Calculated properties

Crystal	Space group	System	Theory	Result	experiment
Ra2Ce2O5	Pbam	-	r²SCAN+U	field gradient Vzz (Ra) 25.1 ×10²¹ V/m²; field gradient's asymmetry (Ra) 0.32	-
lutetium cobalt carbide (LuCoC2)	Amm2	-	r²SCAN	lattice constant a 3.435 Å; lattice constant b 4.442 Å; lattice constant c 5.911 Å	a = 3.423, b = 4.489, c = 5.992 Å (orthorhombic CeNiC2-type, 298 K, Amm2 setting, single crystal XRD, on the paper's own axes)
CaRh4Ge2	P42/mnm	-	r²SCAN	mean Bader charge (Ca) 1.41 e; mean Bader charge (Rh) -0.40 e; mean Bader charge (Ge) 0.10 e	-
BaAg2SiSe2S2	C2	-	r²SCAN+rVV10	elastic constant (C44) 20.9 GPa; elastic constant (C55) 16.1 GPa; elastic constant (C66) 13.6 GPa; elastic constant (C15) -12.7 GPa; elastic constant (C25) -4.3 GPa; elastic constant (C35) -10.4 GPa	-
Zr3Ti3Ge2P	P-62m	-	r²SCAN	computed band gap 0.0 eV	-
CdI2-type VCl2	P-3m1	at 300 K	r²SCAN+U+rVV10	lattice thermal conductivity within one 100 nm grain (a) 14 W/(m K); lattice thermal conductivity within one 100 nm grain (b) 14 W/(m K); lattice thermal conductivity within one 100 nm grain (c) 1.1 W/(m K)	-
Sr2SnSb4	P-4m2	-	r²SCAN+rVV10	interband ε2 (3 eV) 19; interband ε2 (5 eV) 7.9	-
TiMo intermetallic	Cmmm	-	r²SCAN	electrons per atom (filled shells, Ti 3d) 2.9; band centre from the Fermi level (filled shells, Ti 3d) -1.54 eV; electrons per atom (filled shells, Mo 4d) 5.4; band centre from the Fermi level (filled shells, Mo 4d) -2.00 eV	-
indium gallium nitride (InGaN2)	I-42d	-	phonons at Γ and the response to a field (r²SCAN)	static permittivity, as AMSET was given it 12.1; polar phonon's effective energy 78 meV	-
barium titanium arsenide (BaTiAs2)	I-4m2	-	r²SCAN	magnetic moment 0.0 μB per atom	-
LiHF	Fmmm	-	r²SCAN+rVV10 shifted to the HSE06 gap	onset of direct absorption at 1 per μm 9.43 eV; computed onset above band gap 0.04 eV; onset of direct absorption at 10 per μm 10.05 eV; direct absorption at 589 nm 0.00 per μm; efficiency of an ideal solar cell 0.5 μm thick by direct absorption 0.0 %	-
La3PAs2	Immm	(100) surface, 8.6 Å film	PBEsol	surface energy 1.2 J/m²	-
silver copper fluoride (AgCuF4)	I4/mcm	-	r²SCAN	formation energy -1.5 eV per atom	-
Sc2BiP	R-3m	-	r²SCAN	electrons per atom (filled shells, P 3p) 4.1; band centre from the Fermi level (filled shells, P 3p) -3.20 eV	-
Ag2RuO2F4	C2/m	-	r²SCAN+rVV10	bulk over shear modulus 3.94; longitudinal sound speed 2.55 km/s; transverse sound speed 1.11 km/s; mean sound speed 1.25 km/s; Debye temperature 156 K; minimum lattice thermal conductivity 0.47 W/(m K)	-
MgInAlS4	I-4	holes	r²SCAN + SOC	Seebeck coefficient at 900 K (doping 1e+18 per cm³) 838 μV/K; Seebeck coefficient at 900 K (doping 1e+19 per cm³) 639 μV/K; Seebeck coefficient at 900 K (doping 1e+20 per cm³) 441 μV/K; Seebeck coefficient at 900 K (doping 1e+21 per cm³) 243 μV/K	-